Computed values

## BiCaKI6 [P312, no. 149], (11-20) surface plane, 3.9 Å thick film
HSE06 hybrid DFT results
computed band gap: 2.91 eV

## ordered Ga0.5Al0.5Te [P6_3mc, no. 186]
DD-r²SCANH with spin-orbit coupling results
computed band gap: 1.48 eV

## wurtzite InP [P63mc]
GW (G0W0@r²SCAN) results
computed band gap: 1.53 eV
lab value: InP (P63mc): band gap = 1.42 eV (nanostructure, 300 K, photoluminescence)

## Y6CSe3S2 [C2/m, no. 12]
r2SCAN meta-GGA results
computed band gap: 0.00 eV

## Sn2Sb2Se5 [Pnma, no. 62]
r2SCAN meta-GGA results
computed band gap: 0.62 eV

## Ti2HfIr2CoAl2 [P-4m2]
HSE06 hybrid DFT results
computed band gap: 0.00 eV

## KTl2AsCl6 [R-3]
HSE06 hybrid DFT results
computed band gap: 4.20 eV

## Ga4Hg3I4 [C2/m, no. 12]
r²SCAN+rVV10 results
computed band gap: 0.00 eV

## Ag2S3 [Fdd2, no. 43]
HSE06 hybrid DFT results
computed band gap: 1.96 eV

## MoW2 [Cmcm, no. 63], +2.4% (001) biaxial strain, out-of-plane dimension fixed
HSE06 hybrid DFT results
computed band gap: 0.00 eV

## InHg2F8 [C2/m, no. 12]
HSE06 hybrid DFT results
computed band gap: 0.82 eV

## K2Mn(SO4)2·2H2O [P-1], on the r2SCAN+U structure
r²SCAN0 results
computed band gap: 7.11 eV

## Al2InAs3 [P3m1, no. 156]
rSCAN results
computed band gap: 1.34 eV

## InCsSe [Cmcm, no. 63]
DFT-LDA results
computed band gap: 0.00 eV

## ZrSnO4 [P2/c]
HSE06 hybrid DFT results
computed band gap: 5.28 eV

## PuNpLi2S4 [P2/m, no. 10]
r2SCAN meta-GGA results
computed band gap: 0.20 eV

## PtHfS3Te [P3m1, no. 156]
BEEF-vdW results
computed band gap: 0.44 eV

## Ba2AlNbO6 [Fm-3m], +2% uniaxial strain along [111]
M06-SX results
computed band gap: 4.98 eV

## Mn5VSi2 [R-3m, no. 166]
r2SCAN meta-GGA results
computed band gap: 0.00 eV

## ordered CsMg0.75Cd0.25F3 [R-3m, no. 166]
HSE06 hybrid DFT results
computed band gap: 7.75 eV

## Hf6TaZr [Amm2, no. 38]
WC results
computed band gap: 0.00 eV

## Tl2IBr3 [Ibam]
HSE06 hybrid DFT results
computed band gap: 2.41 eV

## In2Zn2O5 [P6_3/mmc, no. 194]
HSE06 hybrid DFT results
computed band gap: 2.44 eV
lab value: In2Zn2O5 (phase not stated): band gap = 2.9 eV (3.6e+20 carriers per cm³)

## CsSbBr6 [C2/m, no. 12]
HSE06 hybrid DFT results
computed band gap: 1.57 eV

## ZnCa3 [Cmcm, no. 63]
r2SCAN meta-GGA results
computed band gap: 0.00 eV

## Zn8Mg4La [I4/mmm, no. 139]
r2SCAN meta-GGA results
computed band gap: 0.00 eV

## MnCd2Te3 [Imm2, no. 44]
r²SCAN+rVV10 results
computed band gap: 1.61 eV

## rock-salt lanthanum phosphide [Fm-3m, no. 225]
vdW-DF-C09 results
computed band gap: 0.00 eV

## Bi4V2O11 [P1]
r²SCAN+rVV10 results
computed band gap: 3.10 eV

## Fe8O9 [P-1]
HSE06 hybrid DFT results
computed band gap: 1.83 eV

## lutetium pyrosilicate [C2/m, no. 12]
HSE06 hybrid DFT results
computed band gap: 6.52 eV
lab value: optical gap = 7.15 eV (10 K, exciton peak in synchrotron VUV luminescence excitation)

## GaTlNa2Se4 [I-42m, no. 121]
HSE06 hybrid DFT results
computed band gap: 1.99 eV